Compound & Space group & Functional & Volume per atom [Å3/atom] & experiment \\
\hline
BaGdCl5 & C2/c & r2SCAN+rVV10 & 25.6 & - \\
tetragonal SrRuAsF & #129 & r2SCAN & 18.3 & - \\
rhombohedral MnPt$_{2}$Zn & #166 & MACE-MPA-0 (machine-learned potential) & 14.8 & - \\
Zr6Ta3IrRh2 & Cmmm & HSE06 & 18.9 & - \\
trigonal Mg$_{5}$MnSb$_{4}$ & #156 & r2SCAN+rVV10 & 25.4 & - \\
hexagonal Ti$_{2}$PdAs$_{2}$ & #194 & r2SCAN & 16.9 & - \\
BaCo(AsO4)2 & R-3 & r2SCAN+U & 13.0 & - \\
O3-NaVS2 & R-3m & r2SCAN & 18.1 & NaVS2 (R3m): volume 16.98 Å³/atom (diffraction) \\